With r2SCAN+rVV10 shifted to the HSE06 gap, we obtain for HgCsBr3 (space group C2/c) a long-wavelength refractive index of 2.01, an electronic part of the relative permittivity (εel) of 4.05, a refractive index n (λ = 589 nm) of 2.16, a long-wavelength birefringence of 0.042, a Δn at 589 nm of 0.046 and an E_onset (direct absorption, α = 1/μm) of 2.51 eV.
Calculations on RuSrO3 (space group Imma) with GGA-PBEsol yield a density of states within about 0.4 eV of the Fermi energy of 0.536 states/eV per atom, a spin polarization near EF of -15.66 % and a maximum spin magnetic moment on a single atom of 1.221 Bohr magnetons. In experiments on RuSrO3 (Pnma), the ordered moment is 1.4 μB (for Ru, neutron powder diffraction).